compound  symmetry  theory  isotropic shear modulus [GPa]  isotropic Young's modulus [GPa]  isotropic Poisson's ratio  elastic constant C11 [GPa]  elastic constant C12 [GPa]  elastic constant C13 [GPa]  measured
Ti$_2$CS MAX phase  -  revTPSS  143  342  0.197  347  99.0  108  shear modulus 125 GPa (211 MAX phase), Young's modulus 316 GPa (polycrystal), Poisson's ratio 0.16 (ultrasonic pulse-echo sound velocities)
L12 Zr$_3$Al  -  r²SCAN+D4  59.8  150  0.257  155  77.6  77.6  Young's modulus 135 GPa (L1_2)
parascandolaite (potassium trifluoromagnesate)  -  vdW-DF-cx  46.5  113  0.219  130  35.9  35.9  shear modulus 47 GPa (cubic perovskite), Poisson's ratio 0.234 (perovskite, single crystal, 298 K, Hill average of single-crystal constants, ultrasonic pulse), C11 138 GPa, C12 44.1 GPa (298 K, ultrasonic pulse superposition)
body-centered cubic elemental barium  -  rVV10  6.10  15.2  0.249  13.3  8.5  8.5  shear modulus 4.86 GPa, Young's modulus 13 GPa (bcc), Poisson's ratio 0.276 (bcc (A2)), C11 12.6 GPa (single crystal), C12 8 GPa (single crystal)
diamond cubic Si  Fd-3m  AM05  62.1  152  0.226  156  60.7  60.7  shear modulus 64 GPa (300 K), Young's modulus 163 GPa (single crystal, listed for {111} crack plane), Poisson's ratio 0.22 (diamond, single crystal), C11 166 GPa (diamond, ultrasonic wave propagation), C12 63.9 GPa (diamond cubic, single crystal, 300 K, picosecond acoustics phonon imaging), C13 63.9 GPa (single crystal, literature standard; sample axes, axes 1 and 2 not cube axes)
LaPO4  P21/c  PBE  46.6  121  0.301  223  69.8  68.1  shear modulus 53 GPa (monazite), Young's modulus 140 GPa (monazite), Poisson's ratio 0.28 (monazite)